Computed values

1. MoSi2-type Ti2Pd in I4/mmm: PBEsol (remark: without LO-TO splitting) top optical phonon 315 cm⁻¹
2. VFeBi in F-43m, No. 216: PET-OMat-S (machine-learned potential) (remark: without LO-TO splitting) top optical phonon 236 cm⁻¹
3. AgAl₃ in P4/mmm, No. 123: PET-OMAD-S (machine-learned potential) (remark: without LO-TO splitting) top optical phonon 292 cm⁻¹
4. Ti₃WAl₂C₂ in P3m1, No. 156: PET-MAD-S 1.6 (machine-learned potential) (remark: without LO-TO splitting) top optical phonon 633 cm⁻¹
5. Ni₃Cu₃Sn₂ in P-6m2, No. 187: MACE-MPA-0 (machine-learned potential) (remark: without LO-TO splitting) top optical phonon 212 cm⁻¹
6. RbNaZnTe₂ in C2/c, No. 15: r2SCAN+rVV10 (remark: without LO-TO splitting) top optical phonon 201 cm⁻¹
7. KSbP₂S₆ in P2₁, No. 4: r2SCAN+rVV10 (remark: without LO-TO splitting) top optical phonon 669 cm⁻¹
8. Lu3GaZr2F20 in P1: r2SCAN (remark: without LO-TO splitting) top optical phonon 650 cm⁻¹
9. InAl₂P₂Sb in I-4m2, No. 119: PBEsol (remark: without LO-TO splitting) top optical phonon 395 cm⁻¹
10. Ni₂ZrSi₂ in I4/mmm, No. 139: PET-OMAD-S (machine-learned potential) (remark: without LO-TO splitting) top optical phonon 494 cm⁻¹
11. rock-salt ZrC in Fm-3m: PBEsol (remark: without LO-TO splitting) top optical phonon 440 cm⁻¹ [lab value: zone-centre TO phonon = 13 THz, or 434 cm⁻¹ (zone-centre optical mode, TO and LO not distinguished)]
12. BaS in Fm-3m, No. 225, on the lattice of PbS: PBE (remark: without LO-TO splitting) top optical phonon 208 cm⁻¹ [lab value: unstrained BaS (NaCl type, Fm-3m): zone-centre TO phonon = 158 cm⁻¹]
13. Hf2MoC2N in I4mm: PBEsol (remark: without LO-TO splitting) top optical phonon 668 cm⁻¹
14. tetragonal TlInSe2 in I4/mcm: PBEsol (remark: without LO-TO splitting) top optical phonon 227 cm⁻¹
15. K₂MgCl₄ in P2₁, No. 4: r2SCAN (remark: without LO-TO splitting) top optical phonon 392 cm⁻¹
16. delta-NbH₂, +2.4% uniaxial strain along [001], other dimensions held: PET-OMat-S (machine-learned potential) (remark: without LO-TO splitting) top optical phonon 1264 cm⁻¹
17. AgSn₃ in P-6m2, No. 187: optB88-vdW (remark: without LO-TO splitting) top optical phonon 119 cm⁻¹
18. TiWCo₆ in P-6m2, No. 187: EAM (force field) (remark: without LO-TO splitting) top optical phonon 320 cm⁻¹
19. monoclinic LaNbO₄: PBEsol (remark: without LO-TO splitting) top optical phonon 785 cm⁻¹ [lab value: highest zone-centre phonon = 803 cm⁻¹ (at room temperature, by Raman spectroscopy, on a polycrystal)]
20. wurtzite BeO: PET-OMAD-S (machine-learned potential) (remark: without LO-TO splitting) top optical phonon 862 cm⁻¹ [lab value: highest zone-centre phonon = 1097 cm⁻¹ (bromellite, Raman)]
21. LuAlF₆ in C2/m, No. 12: r2SCAN (remark: without LO-TO splitting) top optical phonon 661 cm⁻¹
22. B1 CaTe, at 4 GPa: PBEsol (remark: without LO-TO splitting) top optical phonon 192 cm⁻¹
23. B2 NiAl, at 7.5 GPa: PBE (remark: without LO-TO splitting) top optical phonon 315 cm⁻¹
24. B1 LiCl: PBE (remark: without LO-TO splitting) top optical phonon 168 cm⁻¹ [lab value: LiCl (Fm-3m): highest zone-centre phonon = 201 cm⁻¹ (film, far-infrared transmission)]
25. Sn3Se2Br2 in R-3m: r2SCAN+rVV10 (remark: without LO-TO splitting) top optical phonon 169 cm⁻¹
26. zinc-blende ZnO, +2.4% biaxial strain in the (001) plane: Tersoff (force field) (remark: without LO-TO splitting) top optical phonon 708 cm⁻¹ [lab value: unstrained ZnO (P63mc): highest zone-centre phonon = 551.7 cm⁻¹ (single crystal, 10 K, inelastic neutron scattering)]
27. W₂BSi in P-6m2, No. 187: PBEsol (remark: without LO-TO splitting) top optical phonon 699 cm⁻¹
28. B1 HfN, +2% uniaxial strain along [001]: r2SCAN (remark: without LO-TO splitting) top optical phonon 501 cm⁻¹
29. HfNiGe in F-43m: PBEsol (remark: without LO-TO splitting) top optical phonon 250 cm⁻¹
30. ZnTe, -0.8% biaxial strain in the (001) plane: PBEsol (remark: without LO-TO splitting) top optical phonon 189 cm⁻¹ [lab value: unstrained ZnTe (zinc blende, F-43m): highest zone-centre phonon = 177 cm⁻¹ (single crystal, 300 K, off-resonance Raman)]
31. SrGaSnH in P3m1, No. 156, +1.6% biaxial strain in the (0001) plane: r2SCAN (remark: without LO-TO splitting) top optical phonon 1262 cm⁻¹
32. TlLuTe₂ in R-3m, No. 166: r2SCAN+rVV10 (remark: without LO-TO splitting) top optical phonon 140 cm⁻¹